compound, symmetry, case, lab value, method, remark, result
Pt2PuGeH, Cmcm, -, -, r²SCAN, -, absolute value of the spin moment μS at the Pu site (SOC included) 4.59 Bohr magnetons
YInSe2, R-3m, -, -, r²SCAN+rVV10, -, average phonon frequency of the Y atoms 141 cm⁻¹; average phonon frequency of the In atoms 51 cm⁻¹; average phonon frequency of the Se atoms 124 cm⁻¹
potassium aluminum fluoride (K3AlF6), Fm-3m, -, -, r²SCAN with spin–orbit coupling, -, ΔSO 0.032 eV; spin splitting of the valence band 0.00 meV; linear-in-k valence-band spin-splitting parameter 0.00 eV Å; spin splitting ΔCB 0.00 meV; spin-splitting strength α in the conduction band 0.00 eV Å
Ti4ON4, I4/m, -, -, r²SCAN, -, magnetic moment 0.00 μB per atom
silver aluminum telluride (AgAlTe2), I-42d, -1.5% biaxial strain in the (100) plane, -, r²SCAN, -, mh* (harmonic average over directions) 0.324 m0; ΔE vs. the undeformed cell 2.348 meV/atom; average in-plane stress (σxx + σyy)/2 (tensile > 0) -0.822 GPa
Rh-Ni-Al compound Rh2NiAl, Fm-3m, "(110) surface plane, 10.4 Å film", -, PBEsol+DMFT, -, maximum long-time d-shell magnetic moment in the paramagnetic phase 0.698 Bohr magnetons; largest instantaneous d-shell moment m_inst 1.180 Bohr magnetons
calcium aluminum telluride (CaAl2Te4), P4/nbm, at 600 K, -, r²SCAN+rVV10, -, third-order force as a percentage of the second-order force for classical thermal displacements 25; percentage contribution of four-phonon processes to the scattering of heat-carrying phonons 20; percentage contribution of tunneling to thermal conductivity 15
holmium tungsten boride (HoWB4), Pbam, -, -, r²SCAN, -, number of 5d electrons per holmium atom in filled states 2.1; DOS-weighted average of E − E_VBM over occupied Ho 5d states -3.85 eV; number of 5d electrons per tungsten atom in filled states 4.8; DOS-weighted average of E − E_VBM over occupied W 5d states -3.35 eV; number of 2p electrons per boron atom in filled states 2.5; DOS-weighted average of E − E_VBM over occupied B 2p states -4.51 eV
Al2FeO4 spinel, -, -, "shear modulus 84 GPa (hercynite spinel), Poisson's ratio 0.324 (spinel, 298 K, Hill average from single-crystal constants, ultrasonic pulse), C11 266 GPa (single crystal, MHz ultrasonics), C12 182.5 GPa (hercynite, spinel, single crystal, 298 K)", BEEF-vdW, -, G (polycrystalline average) 79.1 GPa; polycrystalline Young's modulus E 208 GPa; isotropic Poisson ratio ν 0.312; elastic stiffness constant C11 248 GPa; elastic stiffness constant C12 151 GPa; elastic stiffness constant C13 151 GPa
Zr2SiAsTe2, P-4m2, +2.25% biaxial strain in the (001) plane, -, rVV10, -, calculated E_gap 0.00 eV
scandium palladium telluride (Sc2Pd8Te), P4/mmm, -, -, HISS, -, electronic DOS in a window of about ±0.4 eV centered on the Fermi energy 0.196 states/eV per atom
Mn-Ni compound MnNi2, I41/amd, (118) surface plane, -, r²SCAN, -, vacuum work function 4.45 eV
La2O6S, C2/c, -, -, r²SCAN, -, electron effective mass m* 2.00 m0
silver copper aluminum selenide (AgCuAl2Se4), I-42m, -, -, r²SCAN, -, G 23.3 GPa; Young's modulus of elasticity 62.6 GPa; Poisson's coefficient ν 0.34; theoretical density 4.88 g cm⁻³; incompressibility K 66.3 GPa; AU 0.75
amorphous (Na2O)0.092(K2O)0.109(BaO)0.123(Al2O3)0.081(SiO2)0.024(P2O5)0.572, -, -, -, r²SCAN+rVV10, a learned potential made the glass, harmonic vibrational heat capacity per unit mass at 100 K 0.298 J/g·K; harmonic vibrational heat capacity per unit mass at 150 K 0.425 J/g·K; harmonic vibrational heat capacity per unit mass at 200 K 0.527 J/g·K; harmonic vibrational heat capacity per unit mass at 250 K 0.610 J/g·K; harmonic vibrational heat capacity per unit mass at 300 K 0.677 J/g·K; harmonic vibrational heat capacity per unit mass at 400 K 0.780 J/g·K
B-Ta2O5, -, Sc-for-Ta substitution, -, DD-RSH-CAM, further charges may be stable, "zero-phonon line for electron capture in charge state -1 3.57 eV; E_rel (e⁻ capture at q = -1) 1.82 eV; mean phonon energy Eph for capture of an electron by the -1 charge state 53 meV; S (Huang–Rhys, lower bound) for e⁻ capture at q = -1 34.4; classical nonradiative multiphonon (NMP) barrier for electron capture in charge state -1 0.42 eV; emission maximum assuming radiative electron capture by a center of charge -1 1.75 eV"